Calculations on scheelite-type calcium molybdenum oxide (I41/a) (ε_[110] = +1.5%, uniaxial) with PET-OMAD-S (machine-learned potential) yield a volume of 12.8 A^3/atom. Measurements on unstrained CaMoO4 (I41/a) find a volume of 12.99 Å³/atom (298 K, diffraction).